Simulation summary

r2SCAN, Reuss's bound at 300 K predicts that AlB2-type MnB2 (P6/mmm) has a bulk modulus in the Reuss approximation at T = 300 K from the r2SCAN meta-GGA of 173.6 GPa. Measurements on MnB2 (P6/mmm) find a bulk modulus of 169.9 GPa (powder, X-ray diffraction in a diamond anvil cell). r2SCAN, Reuss's bound at 300 K predicts that La₂O₂(O₂) (C2/m, monoclinic) has a bulk modulus in the Reuss approximation at T = 300 K from the r2SCAN meta-GGA of 121.8 GPa.